## Zn2GaTaN4 in I-42m, temperature: 300
Boltzmann equation in PET-MAD, on a structure that the potential relaxed and DFT didn't results
average lattice thermal conductivity at 300 K from the Boltzmann transport equation with a machine-learned potential: 57.09 W/(m·K)
κL along the highest-κL direction (BTE, MLIP, 300 K): 60.22 W/(m·K)
phonon thermal conductivity κph in the direction where it is lowest, from the Boltzmann equation with an ML potential at 300 K: 50.85 W/(m·K)
max-to-min anisotropy ratio of the phonon thermal conductivity at 300 K from BTE calculations with a machine-learned force field: 1.18
κL,avg (300 K, isotopically pure, BTE, MLIP): 62.09 W/(m·K)
MLIP-predicted mean relative line width of the phonon modes at 300 K from the Peierls-Boltzmann equation: 0.42 %

## SnAu5Ag in #15, Sn-119 Mossbauer data
r2SCAN results
isomer shift at Sn nuclei (CaSnO3 or SnO2 standard): 2.12 mm/s
electric quadrupole splitting at the tin nucleus: 0.93 mm/s
main component Vzz of the EFG tensor at Sn: -11.2 ×10²¹ V/m²
(Vxx − Vyy)/Vzz at the Sn site: 0.17

## ordered Mg0.25Hg0.75S in #160, under biaxial strain of +2.4% in the (0001) plane
GW (G0W0 from r²SCAN) results
computed bandgap energy: 0.66 eV

## TiCsCl5 in #44
r²SCAN+rVV10 results
hole effective mass along [100]: 2.1 m₀
effective mass of holes in the b direction: 4.5 m₀
hole mass parallel to the c-axis: 11 m₀

## LaRuIrGe2 in I-4m2
r2SCAN results
main component Vzz of the EFG tensor at La: -12.2 ×10²¹ V/m²
(Vxx − Vyy)/Vzz at the La site: 0.00
La NQCC (absolute value): 61.0 MHz
highest pure quadrupole resonance frequency of lanthanum: 13.1 MHz
(Vxx − Vyy)/Vzz at the Ru site: 0.00

## Ti12In3Ga in P4/mmm
r2SCAN results
elastic tensor component C11: 116 GPa
elastic tensor component C12: 101 GPa
elastic tensor component C13: 91.0 GPa
elastic tensor component C33: 122 GPa
elastic tensor component C44: 85.1 GPa
elastic tensor component C66: 83.2 GPa

## amorphous hafnium yttrium magnesium oxide (Y/(Hf+Y+Mg) = 0.11, Mg/(Hf+Y+Mg) = 0.09)
r²SCAN+rVV10 results
remark: a learned potential made the glass; this method failed its lab check; its conductivities tend to be low
κAF(300 K): 0.828 W/(m·K)
thermal diffusivity D at T = 300 K: 0.331 mm²/s

## SrSnO3 in Imma, at 5 GPa
rigid-ion Morse (force field) results
mean atomic volume: 13.0 Å³ per atom
measured: SrSnO3 (Pnma) at ambient pressure: volume 13.13 Å³/atom (diffraction)

## CoFeScB2 in #119
r2SCAN results
nearest-neighbour spacing d(B–B): 1.86 Å
closest Co–B contact distance: 2.14 Å
closest Fe–B contact distance: 2.14 Å
closest Sc–B contact distance: 2.57 Å

## NpBa2TlO6 in #12
r2SCAN results
E above hull: 84 meV per atom
atomization energy per atom: 5.43 eV per atom
mass per unit volume: 7.34 g/cm³
ΔEf with SOC: -2.694 eV per atom

## chalcopyrite-type CuPN2, H interstitial defect
HSE06 results
(+/-) thermodynamic transition level above the valence band edge: 2.11 eV
(+/-) thermodynamic transition level below the conduction band edge: 1.17 eV

## Al2InAg3Se6 in #82
r²SCAN+rVV10 shifted to the HSE06 gap results
long-wavelength refractive index: 2.52
high-frequency dielectric constant: 6.37
index of refraction at 589 nm: 2.83
optical anisotropy Δn in the long-wavelength limit: 0.037
birefringence at a wavelength of 589 nm: 0.088
energy at which direct absorption first reaches 1 per micrometre: 1.96 eV

## t-HfO2, under uniaxial strain of +1% in the [110] direction
r2SCAN results
lowest ω_opt(Γ) (< 0 if imaginary): 43.65 cm⁻¹
one-third of the trace of the high-frequency dielectric tensor: 4.732
directionally averaged long-wavelength refractive index: 2.175
measured: unstrained HfO2 (phase not stated): electronic permittivity 4 (from refractive index squared), refractive index 1.95 (infrared)

## AlAgP2S6 in #163
MPB, on r²SCAN with the gap of HSE06 results
shortest wavelength with anomalous dispersion in a waveguide: 653 nm

## LaTlLi2O4 in #121
r2SCAN results
electron effective mass in the ab plane: 0.97 m₀
electron effective mass along c: 0.49 m₀

## Ba2MgSi2O7 in C2/c, at 300 K
r2SCAN results
cutoff frequency for 50% of the phonon heat transport in 100 nm grains: 66 cm⁻¹
cutoff frequency for 90% of the phonon heat transport in 100 nm grains: 437 cm⁻¹

## AgCoTe4 in C2/m
r²SCAN+rVV10 results
elastic tensor component C11: 95.1 GPa
elastic tensor component C12: 22.2 GPa
elastic tensor component C13: 28.1 GPa
elastic tensor component C22: 109 GPa
elastic tensor component C23: 39.0 GPa
elastic tensor component C33: 66.3 GPa

## LiScBa2O4 in #123
r2SCAN results
lowest ω_opt(Γ) (< 0 if imaginary): 72.42 cm⁻¹
one-third of the trace of the high-frequency dielectric tensor: 3.932
directionally averaged long-wavelength refractive index: 1.983
double refraction (ne − no): -0.114

## C10H14N8O4S2 in #14, N vacancy, on the 4e position, fractional coordinates 0.04, 0.16, 0.6
r²SCAN+rVV10 with HSE06 band edges results
remark: further charges may be stable
(+/0) thermodynamic transition level above the valence band edge: 1.52 eV
(+/0) thermodynamic transition level below the conduction band edge: 3.47 eV
(0/-) thermodynamic transition level above the valence band edge: 2.62 eV
(0/-) thermodynamic transition level below the conduction band edge: 2.36 eV

## Fe3Mn3Si2 in #160
r2SCAN results
maximum local spin magnetic moment μ_spin within a sphere: 3.01 Bohr magnetons

## Zr0.233Y0.767N in Fm-3m, random alloy
r2SCAN results
mean nearest-neighbor Zr–N bond distance: 2.33 Å
mean nearest-neighbor Y–N bond distance: 2.43 Å

## ScBa2TeO6 in #225
r2SCAN results
plasma frequency ωp: 2.42 eV
root-mean-square Fermi velocity: 3.37 ×10⁵ m/s
figure of merit ρ0λ: 28.7 ×10⁻¹⁶ Ω m²

## GaBaSi in #194
r2SCAN results
average QTAIM charge of Ba: 1.17 e
average QTAIM charge of Ga: -0.37 e
average QTAIM charge of Si: -0.80 e

## AlxB1−xN (x = 0.867) in #186, chemically disordered alloy
r2SCAN results
mean nearest-neighbor Al–N bond distance: 1.88 Å
mean nearest-neighbor B–N bond distance: 1.67 Å

## MoBa2N2 in #63
r2SCAN results
remark: the magnetic order is undecided
largest local moment: 0.16 Bohr magnetons
μ0M: 0.00 T
magnitude of the spin polarisation of the Fermi-level density of states: 0.00 %
FM stabilisation energy against the most favourable competing order: -4 meV per magnetic atom

## ordered Cs0.5Rb0.125K0.375Br in #166
r²SCAN+rVV10 shifted to the HSE06 gap results
energy at which direct absorption first reaches 1 per micrometre: 5.55 eV
computed absorption onset relative to the band gap: 0.02 eV
energy at which direct absorption first reaches 10 per micrometre: 6.30 eV
absorption coefficient at 589 nm from direct transitions: 0.00 per μm
maximum theoretical PV efficiency for a 0.5-micrometer-thick absorber (direct absorption only): 0.0 %

## Y2BiNpO8 in Cmmm
r2SCAN results
electron effective mass along a: 0.38 m₀
conduction-band effective mass along b: 15 m₀
electron effective mass along c: 27 m₀

## ZrURa2O6 in #225
r²SCAN+U results
per-atom electron population of the occupied U(6d) states: 1.5
band center ε_6d − E_VBM of occupied U states: -5.09 eV
per-atom electron population of the occupied U(5f) states: 2.8
band center ε_5f − E_VBM of occupied U states: -1.46 eV
per-atom electron population of the occupied Zr(4d) states: 1.8
band center ε_4d − E_VBM of occupied Zr states: -5.26 eV

## CrLa3S6 in #58
r2SCAN results
effective mass of holes in the b direction: 0.39 m₀
hole mass parallel to the c-axis: 0.80 m₀
hole effective mass along [100]: 1.9 m₀

## P63/mmc BN(0001) on F-43m CdSe(110)
r²SCAN+rVV10 with HSE06 band edges results
VBO (BN − CdSe): -0.51 eV
CBO (BN − CdSe): 3.61 eV

## CaNi2O5 in #59
HSE06 results
high-frequency dielectric constant: 5.19
refraction index: 2.28
birefringence Δn: 0.710
reflectivity below the band gap: 0.152
optical polarizability: 14.3 Å³ per formula unit

## Sn4HfIn11O24 in #5
r²SCAN+rVV10 results
shear modulus of elasticity: 52 GPa
Young modulus: 140 GPa